{"formula": "HfPt5Si", "sg": "P4/mmm", "xc": "DFT-r2SCAN", "average partial charge on hafnium by Bader partitioning [e]": 2.03, "average partial charge on platinum by Bader partitioning [e]": -0.70, "average partial charge on silicon by Bader partitioning [e]": 1.47}
{"formula": "Ga2NbTa2", "sg": "P4/mbm", "xc": "DFT-r2SCAN", "enthalpy of formation [eV atom⁻¹]": -0.37}
{"formula": "monoclinic Ag2CO3", "xc": "r2SCAN+rVV10+SOC", "volume [Å^3/atom]": 12.1, "lab value": "volume 12.57 Å³/atom (diffraction)"}
{"formula": "1T-HfS2", "sg": "P-3m1", "case": "native hafnium interstitial (Hf_i)", "xc": "r2SCAN+rVV10 with HSE06 band edges", "remark": "further charges may be stable", "transition level ε(4+/3+) measured from the VBM [eV]": 1.73, "transition level ε(4+/3+) measured down from the CBM [eV]": 0.13}
{"formula": "non-crystalline Si21.5B16.2O52.3N10", "xc": "r2SCAN+rVV10", "remark": "a learned potential made the glass", "density (d) [g/cm^3]": 2.206, "E [GPa]": 66.818, "mean cationic coordination number ⟨CN⟩": 3.547, "average bond length [Å]": 1.554, "E_form [eV atom⁻¹]": -2.438}
{"formula": "AsAuNa2", "sg": "Cmcm", "xc": "r2SCAN+rVV10", "shear modulus [GPa]": 19, "E [GPa]": 49}
{"formula": "β-Al0.5In0.25Ga1.25O3/β-AlGaO3 on β-Ga2O3(010)", "xc": "a dielectric-dependent hybrid with spin–orbit coupling", "barrier height for electrons going from β-Al0.5In0.25Ga1.25O3 to β-AlGaO3 [eV]": 0.854, "theoretical energy gap of β-Al0.5In0.25Ga1.25O3 [eV]": 5.172, "theoretical energy gap of β-AlGaO3 [eV]": 6.116}
{"formula": "ClI2Tl3", "sg": "C2/c", "xc": "r2SCAN+rVV10 shifted to the HSE06 gap", "theoretical onset–gap separation (E_onset − E_gap) [eV]": 0.08, "direct optical absorption onset E_onset at 10 μm⁻¹ [eV]": 3.44, "α_direct at λ = 589 nm [per μm]": 0.00, "theoretical maximum power conversion efficiency of a 0.5 μm thick solar cell from direct absorption [%]": 7.1}
{"formula": "AgAlO8S2", "sg": "C2/m", "case": "conduction-band electrons", "xc": "HSE06 with spin–orbit coupling", "S at carrier concentration 1e+18 cm⁻³ and T = 300 K [μV K⁻¹]": -429, "S at carrier concentration 1e+19 cm⁻³ and T = 300 K [μV K⁻¹]": -236, "S at carrier concentration 1e+20 cm⁻³ and T = 300 K [μV K⁻¹]": -82}
{"formula": "As2O6Pb", "sg": "P-31m", "case": "molybdenum substituting for arsenic (Mo_As)", "xc": "r2SCAN with HSE06 band edges", "N_unpaired (q = +1)": 0.00, "N_unpaired (q = 0)": 1}
{"formula": "BiHfPd2", "sg": "P4/mmm", "xc": "DFT-r2SCAN", "remark": "metallic, and in good metals electrons carry most of the heat", "Pugh's ductility index (B/G)": 3.58, "longitudinal sound velocity v_L [km s⁻¹]": 3.60, "transverse wave speed c_T [km s⁻¹]": 1.62, "mean sound speed [km s⁻¹]": 1.83, "Debye temperature θ_D [K]": 202, "minimum lattice thermal conductivity [W/mK]": 0.52}
{"formula": "Y3GeC", "sg": "Cmcm", "xc": "mBEEF", "remark": "doubtful: it includes the strain energy of another functional's geometry", "enthalpy of formation [eV atom⁻¹]": -0.67}